Simulation summary

formula; symmetry; system; theory; result; experiment
Sr2SeTe; R-3m; -; PET-OMAD-S (machine-learned potential); "lowest zone-center optical phonon frequency (negative if imaginary) 96.39 cm^-1; mean coefficient of linear thermal expansion at T = 300 K 16.81 ppm/°C; basal-plane linear expansion coefficient α⊥ at 300 K 19.94 ppm/°C; CTE ∥ c at 300 K 10.55 ppm/°C; thermodynamic Grüneisen parameter γth at 300 K 1.438; heat capacity at constant pressure (300 K) 99.64 J/(mol K)"; -
Rh2Ni; Immm; -; PBEsol; "lowest zone-center optical phonon frequency (negative if imaginary) 158.9 cm^-1; mean coefficient of linear thermal expansion at T = 300 K 8.594 ppm/°C; thermodynamic Grüneisen parameter γth at 300 K 2.181; heat capacity at constant pressure (300 K) 74.49 J/(mol K); entropy S at T = 298.15 K 91.86 J/(mol K)"; -
CdBeSe2; I-42d; -; PBEsol; "lowest zone-center optical phonon frequency (negative if imaginary) 58.54 cm^-1; mean clamped-ion dielectric constant 6.975; mean coefficient of linear thermal expansion at T = 300 K 6.348 ppm/°C; thermodynamic Grüneisen parameter γth at 300 K 0.722; heat capacity at constant pressure (300 K) 88.84 J/(mol K); entropy S at T = 298.15 K 129.40 J/(mol K)"; -
trigonal MgCd2O3; P-3m1; -; PET-OMAD-S (machine-learned potential); "lowest zone-center optical phonon frequency (negative if imaginary) 93.28 cm^-1; mean coefficient of linear thermal expansion at T = 300 K 14.69 ppm/°C; basal-plane linear expansion coefficient α⊥ at 300 K 18.52 ppm/°C; CTE ∥ c at 300 K 7.020 ppm/°C; thermodynamic Grüneisen parameter γth at 300 K 2.077; heat capacity at constant pressure (300 K) 132.48 J/(mol K)"; -
MgZn2O3; P3m1; -; PBEsol; "lowest zone-center optical phonon frequency (negative if imaginary) 82.95 cm^-1; mean coefficient of linear thermal expansion at T = 300 K 3.978 ppm/°C; thermodynamic Grüneisen parameter γth at 300 K 0.598; heat capacity at constant pressure (300 K) 117.12 J/(mol K); entropy S at T = 298.15 K 120.30 J/(mol K)"; -
scheelite-type CaWO4; -; -; PET-OMAD-S (machine-learned potential); "lowest zone-center optical phonon frequency (negative if imaginary) 70.75 cm^-1; mean coefficient of linear thermal expansion at T = 300 K 9.964 ppm/°C; thermodynamic Grüneisen parameter γth at 300 K 0.985; heat capacity at constant pressure (300 K) 114.96 J/(mol K); entropy S at T = 298.15 K 131.52 J/(mol K)"; linear thermal expansion coefficient = 14.1 10⁻⁶/K (scheelite, polycrystal, 298 to 1123 K, dilatometry), Grüneisen parameter = 1.13 (tetragonal, 295 K, Hill average of measured adiabatic single-crystal elastic constants), heat capacity = 27.9 cal/(mol K) (single crystal, 292 to 322 K, constant value given for the temperature range), standard entropy = 126.4 J/(mol K) (298.15 K, evaluated compilation)
WGeSi; I4mm; -; PBEsol; "lowest zone-center optical phonon frequency (negative if imaginary) 185.6 cm^-1; mean coefficient of linear thermal expansion at T = 300 K 7.527 ppm/°C; basal-plane linear expansion coefficient α⊥ at 300 K 6.601 ppm/°C; CTE ∥ c at 300 K 9.377 ppm/°C; thermodynamic Grüneisen parameter γth at 300 K 1.794; heat capacity at constant pressure (300 K) 68.58 J/(mol K)"; -
rocksaline MgMoN2; -; under 6 GPa; r²SCAN; "lowest zone-center optical phonon frequency (negative if imaginary) 130.5 cm^-1; mean coefficient of linear thermal expansion at T = 300 K 4.771 ppm/°C; basal-plane linear expansion coefficient α⊥ at 300 K 4.576 ppm/°C; CTE ∥ c at 300 K 5.159 ppm/°C; thermodynamic Grüneisen parameter γth at 300 K 1.443; heat capacity at constant pressure (300 K) 66.20 J/(mol K)"; -
MgRh2Si; Fm-3m; -; PBEsol; "lowest zone-center optical phonon frequency (negative if imaginary) 191.5 cm^-1; mean coefficient of linear thermal expansion at T = 300 K 10.38 ppm/°C; thermodynamic Grüneisen parameter γth at 300 K 2.199; heat capacity at constant pressure (300 K) 91.88 J/(mol K); entropy S at T = 298.15 K 105.68 J/(mol K)"; -
hexagonal K3Bi; P63/mmc; -; PBEsol; "lowest zone-center optical phonon frequency (negative if imaginary) 27.02 cm^-1; mean coefficient of linear thermal expansion at T = 300 K 30.41 ppm/°C; basal-plane linear expansion coefficient α⊥ at 300 K 32.40 ppm/°C; CTE ∥ c at 300 K 26.44 ppm/°C; thermodynamic Grüneisen parameter γth at 300 K 1.153; heat capacity at constant pressure (300 K) 101.56 J/(mol K)"; -
tetragonal Ni2CuIn; P4/mmm; -; PBEsol; "lowest zone-center optical phonon frequency (negative if imaginary) 125.4 cm^-1; mean coefficient of linear thermal expansion at T = 300 K 13.44 ppm/°C; thermodynamic Grüneisen parameter γth at 300 K 2.139; heat capacity at constant pressure (300 K) 97.80 J/(mol K); entropy S at T = 298.15 K 132.48 J/(mol K)"; -
hexagonal CoTe; P6_3/mmc; -; PBEsol; "lowest zone-center optical phonon frequency (negative if imaginary) 106.8 cm^-1; mean coefficient of linear thermal expansion at T = 300 K 13.08 ppm/°C; basal-plane linear expansion coefficient α⊥ at 300 K 15.23 ppm/°C; CTE ∥ c at 300 K 8.765 ppm/°C; thermodynamic Grüneisen parameter γth at 300 K 2.189; heat capacity at constant pressure (300 K) 50.04 J/(mol K)"; -